Formula; Space group; Case; Functional; Result; measured
C14H14N4S2; P2_1/c; -; r2SCAN+rVV10; computed direct band gap 1.88 eV; -
Mg4GeN4; P-1; -; HSE06; "computed direct band gap 2.70 eV; computed energy gap including spin-orbit interaction 2.70 eV; mass density 3.63 g/cm3; energy relative to the most stable decomposition products 25 meV/atom"; -
BaAg2Te2; Pnma; -; HSE06+D3; "computed direct band gap 1.57 eV; mass density 7.14 g/cm3; energy relative to the most stable decomposition products -21 meV/atom"; -
Mo5O2S8; Cmcm; -; HSE06; "computed direct band gap 1.80 eV; computed energy gap including spin-orbit interaction 1.57 eV"; -
CaPd3O4; Pm-3n; -; HSE06; "computed direct band gap 0.34 eV; computed energy gap including spin-orbit interaction 0.26 eV; computed minimum direct band gap with spin-orbit coupling 0.26 eV"; band gap = 0.25 eV (cubic NaPt3O4-type, ceramic, transport measurements)
SrSiO3; Pm-3m; -; r2SCAN0; "computed direct band gap 7.10 eV; computed energy gap including spin-orbit interaction 6.41 eV; mass density 5.67 g/cm3; energy relative to the most stable decomposition products 277 meV/atom"; SrSiO3 (monoclinic, C2/c): density = 3.65 g/cm³
Cs2PuB2O7; C2/c; -; r2SCAN; "computed direct band gap 1.41 eV; computed energy gap including spin-orbit interaction 1.26 eV"; -
CaAuF5; P-1; -; HSE06; "computed direct band gap 4.71 eV; computed energy gap including spin-orbit interaction 4.58 eV; computed minimum direct band gap with spin-orbit coupling 4.70 eV"; -
MoO3; Pna2_1; -; GW (G0W0 from r2SCAN); "computed direct band gap 3.43 eV; renormalisation factor Z at the valence-band maximum 0.72; QP renormalization factor Z_CBM 0.77; computed energy gap including spin-orbit interaction 3.36 eV; computed minimum direct band gap with spin-orbit coupling 3.41 eV"; "MoO3 (orthorhombic alpha-MoO3, Pnma): smallest direct gap = 3.2 eV (nanostructure, diffuse reflectance spectroscopy); MoO3 (α): band gap = 3.0 eV (approximate, reported values vary from 2.7 to 3.2 eV)"
RbCo2CrCl8; R-3; -; HSE06; computed direct band gap 3.01 eV; -
Ca2Fe(BO3)2; C2/m; -; HSE06; computed direct band gap 3.80 eV; -
SnSiS3; P21/c; -; HSE06; "computed direct band gap 2.49 eV; computed energy gap including spin-orbit interaction 2.46 eV; computed minimum direct band gap with spin-orbit coupling 2.46 eV"; -
Li5TcO5; C2/m; -; HSE06; computed direct band gap 1.58 eV; -
CsCuTe; P6_3/mmc; -; HSE06; "computed direct band gap 1.56 eV; computed energy gap including spin-orbit interaction 1.32 eV"; -
C6H6N4S2; P21/c; -; HSE06; "computed direct band gap 3.62 eV; computed energy gap including spin-orbit interaction 3.62 eV"; -
RbZnScTe3; Cmcm; -; HSE06; computed direct band gap 1.73 eV; -
RbKHg2Br6; R3; -; HSE06; "computed direct band gap 0.76 eV; computed energy gap including spin-orbit interaction 0.70 eV; computed minimum direct band gap with spin-orbit coupling 0.70 eV"; -
Fr5HBr4; I4/mmm; -; HSE06; "computed direct band gap 3.66 eV; computed energy gap including spin-orbit interaction 3.33 eV; computed minimum direct band gap with spin-orbit coupling 3.64 eV"; -
Cs2Na2P2Se6; C2/m; -; r2SCAN+rVV10; computed direct band gap 1.75 eV; -
C15H14O2; P-1; -; HSE06; "computed direct band gap 3.26 eV; computed energy gap including spin-orbit interaction 3.27 eV"; -
rock-salt SmTe; Fm-3m; 4f electrons in the valence; HSE06; computed direct band gap 0.82 eV; band gap = 0.63 eV (cubic, 4f-5d transition)
InGeF3; P21; -; HSE06; "computed direct band gap 3.15 eV; computed energy gap including spin-orbit interaction 2.54 eV"; -
RbIn2TiI6; P1; -; HSE06; "computed direct band gap 1.72 eV; computed energy gap including spin-orbit interaction 1.59 eV"; -
SrCeO3; Pnma; -; HSE06; "computed direct band gap 4.22 eV; computed energy gap including spin-orbit interaction 3.99 eV; computed minimum direct band gap with spin-orbit coupling 3.99 eV"; -